Computed values

Hf4V3Fe3W2 [R-3m] | PBEsol+DMFT | electronic specific heat coefficient: 79.15 mJ/(mol K²)
U5Mo10B24 [Pmmn] | r²SCAN | distance to the convex hull: 0.0 meV per atom | E_coh per atom: 6.54 eV atom⁻¹ | DOS(EF): 0.38 per eV per atom | band value of the electronic specific heat coefficient: 34.7 mJ/(mol K²) | volumetric mass density: 9.77 g cm⁻³ | E_form (SOC): -0.596 eV atom⁻¹
V2Ni21B6 [Fm-3m] | r²SCAN | distance to the convex hull: 6 meV per atom | E_coh per atom: 5.24 eV atom⁻¹ | DOS(EF): 0.74 per eV per atom | band value of the electronic specific heat coefficient: 50.8 mJ/(mol K²) | volumetric mass density: 8.40 g cm⁻³
MgBeO2 [Cm] | PET-OMAD-S (machine-learned potential) | mean linear expansion coefficient α at room temperature: 9.020 10⁻⁶/K | Grüneisen constant γ at room temperature: 1.364 | Cp at room temperature: 66.64 J/(mol K) | 298.15 K entropy: 48.96 J/(mol K)
VCoP [Pnma] | r²SCAN | distance to the convex hull: 0.0 meV per atom | E_coh per atom: 5.10 eV atom⁻¹ | DOS(EF): 0.07 per eV per atom | band value of the electronic specific heat coefficient: 0.54 mJ/(mol K²) | volumetric mass density: 6.85 g cm⁻³
PtPo [R-3m] | r2SCAN+rVV10 | distance to the convex hull: 0.0 meV per atom | E_coh per atom: 4.51 eV atom⁻¹ | DOS(EF): 0.46 per eV per atom | band value of the electronic specific heat coefficient: 2.16 mJ/(mol K²) | volumetric mass density: 13.52 g cm⁻³ | E_form (SOC): -0.140 eV atom⁻¹
Ti3CN2 [I4/mmm] | PET-OMAD-S (machine-learned potential) | lowest Γ-point phonon frequency excluding acoustic modes (imaginary reported as negative): 230.4 cm⁻¹ | mean linear expansion coefficient α at room temperature: 6.285 10⁻⁶/K | Grüneisen constant γ at room temperature: 1.635 | Cp at room temperature: 106.50 J/(mol K) | 298.15 K entropy: 83.04 J/(mol K)
CsHSO4 [P21/c] | r²SCAN | CV at 50 K: 46.9 J/(mol K) | CV at 100 K: 66.5 J/(mol K) | CV at 200 K: 88.9 J/(mol K) | CV at 298 K: 107.1 J/(mol K) | CV at 600 K: 140.7 J/(mol K) | CV at 1000 K: 157.5 J/(mol K)
RuPt [P4/nmm] | r²SCAN | lowest Γ-point phonon frequency excluding acoustic modes (imaginary reported as negative): 89.98 cm⁻¹ | mean linear expansion coefficient α at room temperature: 7.631 10⁻⁶/K | Grüneisen constant γ at room temperature: 2.430 | Cp at room temperature: 49.52 J/(mol K) | 298.15 K entropy: 69.40 J/(mol K)
Rh2CuAl9 [P-3m1] | PBEsol+DMFT | electronic specific heat coefficient: 15.55 mJ/(mol K²)
hexagonal NbB2 | r²SCAN | CV at 50 K: 3.9 J/(mol K) | CV at 100 K: 15.0 J/(mol K) | CV at 200 K: 34.5 J/(mol K) | CV at 298 K: 48.6 J/(mol K) | CV at 600 K: 66.0 J/(mol K) | CV at 1000 K: 71.4 J/(mol K); vs experimental value: heat capacity 48 J/(mol K) (hexagonal)
VPdS2(11-20) surface [P-6m2], 9.2 Å thick | PBEsol+DMFT | electronic specific heat coefficient: 6.936 mJ/(mol K²)
TaMo7 [P4/mmm] | r²SCAN | distance to the convex hull: 4 meV per atom | E_coh per atom: 5.99 eV atom⁻¹ | DOS(EF): 0.43 per eV per atom | band value of the electronic specific heat coefficient: 8.16 mJ/(mol K²) | volumetric mass density: 11.14 g cm⁻³ | E_form (SOC): -0.070 eV atom⁻¹
beta-cristobalite SiO2 [I-42d] | GGA-PBEsol | mean linear expansion coefficient α at room temperature: 11.37 10⁻⁶/K | basal-plane linear expansion coefficient α⊥ at room temperature: 17.54 10⁻⁶/K | linear thermal expansivity along c at room temperature: -0.979 10⁻⁶/K | Grüneisen constant γ at room temperature: 0.433 | Cp at room temperature: 45.45 J/(mol K) | 298.15 K entropy: 42.81 J/(mol K); vs experimental value: SiO2 (P3121): linear thermal expansion coefficient 12.2 10⁻⁶/K (in the basal plane, 293 K); SiO2 (amorphous): linear thermal expansion coefficient 0.5 10⁻⁶/K (300 K); SiO2 (amorphous, vitreous silica): heat capacity 44.4 J/(mol K) (300 K); SiO2 (low quartz, P3121): linear thermal expansion coefficient 14 10⁻⁶/K (along c, 273 to 833 K); SiO2 (quartz, P3121): Grüneisen parameter 0.667 (thermal Grüneisen parameter); SiO2 (α-quartz, P3121): standard entropy 41.5 J/(mol K) (298.15 K)
SnV4O12 [C2] | r2SCAN+rVV10, harmonic | upper-to-lower edge frequency ratio of the lowest phonon band gap (r2SCAN, 1 if no gap): 1.08 | zero-point vibrational energy (ZPVE) from the r2SCAN meta-GGA: 77.2 meV per atom | lattice vibrational entropy (r2SCAN, T = 298 K): 348 J/(mol K)
SrCoSb [P63/mmc] | PBEsol+DMFT | electronic specific heat coefficient: 106.83 mJ/(mol K²)
In3CrZr3S8 [P21/m] | r²SCAN | distance to the convex hull: 73 meV per atom | E_coh per atom: 4.65 eV atom⁻¹ | DOS(EF): 0.45 per eV per atom | band value of the electronic specific heat coefficient: 16.1 mJ/(mol K²) | volumetric mass density: 4.30 g cm⁻³
Zr3ZnAl [Cmcm] | r²SCAN | distance to the convex hull: 78 meV per atom | E_coh per atom: 4.72 eV atom⁻¹ | DOS(EF): 0.61 per eV per atom | band value of the electronic specific heat coefficient: 7.15 mJ/(mol K²) | volumetric mass density: 6.07 g cm⁻³
VPt4 [I4/m] | PBEsol+DMFT | electronic specific heat coefficient: 16.490 mJ/(mol K²)
HfNi2Si2 [I4/mmm] | r²SCAN | lowest Γ-point phonon frequency excluding acoustic modes (imaginary reported as negative): 138.2 cm⁻¹ | mean linear expansion coefficient α at room temperature: 8.931 10⁻⁶/K | Grüneisen constant γ at room temperature: 1.859 | Cp at room temperature: 111.60 J/(mol K) | 298.15 K entropy: 132.05 J/(mol K)
Li4Cu3AcF12 [Im-3] | r2SCAN+U | distance to the convex hull: 39 meV per atom | DOS(EF): 0.76 per eV per atom | band value of the electronic specific heat coefficient: 36.0 mJ/(mol K²) | volumetric mass density: 5.29 g cm⁻³ | E_form (SOC): -2.855 eV atom⁻¹
TaVB4 [P6/mmm], (1,1) superlattice | PBEsol+DMFT | electronic specific heat coefficient: 6.972 mJ/(mol K²)
Sc9V3Mo8Ge4Si12 [Pm], element: Ge | a learned potential, harmonic, at constant volume, on a structure that the potential relaxed and DFT didn't | MLIP harmonic CV(298 K): 781 J/(mol K)
HfO2 [P42/nmc] | GGA-PBEsol | mean linear expansion coefficient α at room temperature: 12.03 10⁻⁶/K | Grüneisen constant γ at room temperature: 2.491 | Cp at room temperature: 58.35 J/(mol K) | 298.15 K entropy: 62.16 J/(mol K); vs experimental value: HfO2 (P21/c): standard entropy 59.31 J/(mol K) (298.15 K, evaluated compilation); HfO2 (monoclinic, P21/c): linear thermal expansion coefficient 6.5 10⁻⁶/K (273 to 673 K); HfO2 (phase not stated): heat capacity 60.25 J/(mol K) (298.15 K)
BaCu5Ga7 [Imm2] | r²SCAN | distance to the convex hull: 116 meV per atom | E_coh per atom: 3.34 eV atom⁻¹ | DOS(EF): 0.27 per eV per atom | band value of the electronic specific heat coefficient: 8.3 mJ/(mol K²) | volumetric mass density: 7.56 g cm⁻³
Rh2Co3 [I4/mmm], P = 2 GPa | PBEsol+DMFT | electronic specific heat coefficient: 60.55 mJ/(mol K²)
HfTa2ReOsB2 [Amm2] | a learned potential, harmonic, at constant volume, on a structure that the potential relaxed and DFT didn't | MLIP harmonic CV(298 K): 145.6 J/(mol K)
CoNiPt14 [Amm2] | r²SCAN | distance to the convex hull: 53 meV per atom | E_coh per atom: 5.57 eV atom⁻¹ | DOS(EF): 1.25 per eV per atom | band value of the electronic specific heat coefficient: 47.2 mJ/(mol K²) | volumetric mass density: 19.78 g cm⁻³ | E_form (SOC): -0.012 eV atom⁻¹
CoGe [F-43m] | PBEsol+DMFT | electronic specific heat coefficient: 3.556 mJ/(mol K²)
Rh8Sn(001) surface [I4/mmm], 3.8 Å thick | PBEsol+DMFT | electronic specific heat coefficient: 59.778 mJ/(mol K²)
VSn4Se10 [C2/m], sheet, 1 layer | PBEsol+DMFT | electronic specific heat coefficient: 41.50 mJ/(mol K²)
Rb2K(CO3)2 [C2/m] | r²SCAN | distance to the convex hull: 21 meV per atom | E_coh per atom: 4.88 eV atom⁻¹ | DOS(EF): 0.79 per eV per atom | band value of the electronic specific heat coefficient: 20.5 mJ/(mol K²) | volumetric mass density: 2.97 g cm⁻³